Computed values

compound & symmetry & case & observed & theory & remark & result \\
\hline
ZnB9N & R-3m & (0001) surface, ending in Zn over 3 B, from the bulk band edges & - & DFT-HSE06 & - & surface ionization energy 5.20 eV \\
ordered K$_{0.5}$Na$_{0.5}$CdSb & P$\bar{3}$m1, no. 164 & (11$\bar{2}$0)-oriented surface, 4.8 Å slab & - & DFT-HSE06 & - & surface ionization energy 4.04 eV \\
CuCo$_{3}$(PO$_{4}$)$_{4}$ (010) & No. 6 & terminated by O over O and CuCoP$_{2}$O$_{4}$, from the bulk band edges & - & DFT-HSE06 & - & surface ionization energy 9.50 eV \\
HfZrO$_{4}$ (102) & No. 115 & terminated by a half-occupied layer of O over a half-occupied layer of O and Hf, from the bulk band edges & - & DFT-r2SCAN & - & surface ionization energy 8.30 eV \\
LaLu$_{3}$Te$_{6}$ (131) & No. 12 & - & - & DFT-r2SCAN & - & surface ionization energy 5.29 eV \\
beta-SnSe (131) & - & terminated by Sn over Se, from the bulk band edges & SnSe (orthorhombic (GeS-type, Pnma)): surface ionisation energy = 4.92 eV ((100) face, XPS secondary cut-off) & DFT-HSE06 & - & surface ionization energy 4.62 eV \\
PbVO$_{3}$(OH) & No. 2 & (010) surface plane & - & r²SCAN+rVV10 & - & surface ionization energy 5.46 eV \\
SbGaTe$_{3}$ & No. 11 & freestanding sheet, layer number N = 1 & - & HSEsol & - & surface ionization energy 5.10 eV \\
CaGa$_{2}$S$_{4}$ (0001) & No. 166 & - & - & r²SCAN+rVV10 & - & surface ionization energy 5.75 eV \\
Sr5Sn2P6 & Pbam & (100) surface, ending in half a plane of Sr over P, from the bulk band edges & - & DFT-HSE06 & - & surface ionization energy 3.15 eV \\
WO$_{3}$ (11-20) & No. 167 & terminated by a half-occupied layer of W over O, from the bulk band edges & - & DFT-r2SCAN & - & surface ionization energy 8.46 eV \\
Ga$_{2}$TeSe & - & freestanding sheet & - & rev-vdW-DF2 & doubtful & ionization energy 5.28 eV \\
Na$_{2}$ZnSiO$_{4}$ (010) & No. 7 & - & - & r²SCAN+rVV10 & - & surface ionization energy 5.43 eV \\
MgAlO(PO$_{4}$) & No. 14 & (100) surface plane, terminated by Mg over O, from the bulk band edges & - & DFT-HSE06 & - & surface ionization energy 8.36 eV \\
V$_{2}$S$_{3}$ (10-1) & No. 11 & terminated by S over S and V, from the bulk band edges & - & DFT-r2SCAN & - & surface ionization energy 5.30 eV \\
AgInAl$_{4}$Te$_{8}$ (001) & No. 5 & terminated by Te over AgAl, from the bulk band edges & - & DFT-HSE06 & - & surface ionization energy 6.20 eV \\